We ran HSE on Sr2PdCu [R3m] (-3% biaxial strain in the (11-20) plane) (remark: without LO-TO splitting) and found that its highest optical phonon frequency at Γ is 194 1/cm.
When Y2GaAl [P4/mmm, No. 123] is calculated with GGA-PBEsol (remark: without LO-TO splitting), the highest optical phonon frequency at Γ is 233 1/cm.
When SrTeS3 [Pna21, No. 33] is calculated with r²SCAN+rVV10 (remark: without LO-TO splitting), the highest optical phonon frequency at Γ is 369 1/cm.
When LaTeF [P63/mmc, No. 194] is calculated with r²SCAN (remark: without LO-TO splitting), the highest optical phonon frequency at Γ is 254 1/cm.
When DyCoSn2 [P-1, No. 2] is calculated with r²SCAN (remark: without LO-TO splitting), the highest optical phonon frequency at Γ is 261 1/cm.
We ran HSE on InZnGa6 [P4/mmm, No. 123] (remark: without LO-TO splitting) and found that its highest optical phonon frequency at Γ is 158 1/cm.
When MoNi3 [P63/mmc, No. 194] is calculated with SevenNet-0 (machine-learned potential) (remark: without LO-TO splitting), the highest optical phonon frequency at Γ is 265 1/cm.
When Cu2HgGeS2Te2 [C2, No. 5] (+1% biaxial strain in the (010) plane) is calculated with GGA-PBEsol (remark: without LO-TO splitting), the highest optical phonon frequency at Γ is 325 1/cm.
When CsP7 [Pbcm, No. 57] is calculated with r²SCAN+rVV10 (remark: without LO-TO splitting), the highest optical phonon frequency at Γ is 488 1/cm.
When SrGa2Te4 [Cccm, No. 66] is calculated with GGA-PBEsol (remark: without LO-TO splitting), the highest optical phonon frequency at Γ is 232 1/cm.
We ran N12 on InGaP2 [Cmmm, No. 65] (at 1.5 GPa) (remark: without LO-TO splitting) and found that its highest optical phonon frequency at Γ is 397 1/cm. When InGaP2 (alloy, F-43m) at ambient pressure is measured, the highest zone-centre phonon is 372 cm⁻¹ (infrared transmission).
We ran r²SCAN on Mg2HgZn2Se5 [R3m, No. 160] (+3% uniaxial strain along [11-20]) (remark: without LO-TO splitting) and found that its highest optical phonon frequency at Γ is 322 1/cm.
We ran r²SCAN on Lu2Mo3O12 [C2/c] (remark: without LO-TO splitting) and found that its highest optical phonon frequency at Γ is 928 1/cm.
When Bi4As2Se3 [P-3m1] (-3% uniaxial strain along [1-100]) is calculated with rVV10 (remark: without LO-TO splitting), the highest optical phonon frequency at Γ is 167 1/cm.
We ran r²SCAN on PtIn8O8 [Fm-3m, No. 225] (remark: without LO-TO splitting) and found that its highest optical phonon frequency at Γ is 626 1/cm.
We ran r²SCAN on Nb10SnPb [C2/m, No. 12] (-1.5% uniaxial strain along [100]) (remark: without LO-TO splitting) and found that its highest optical phonon frequency at Γ is 249 1/cm.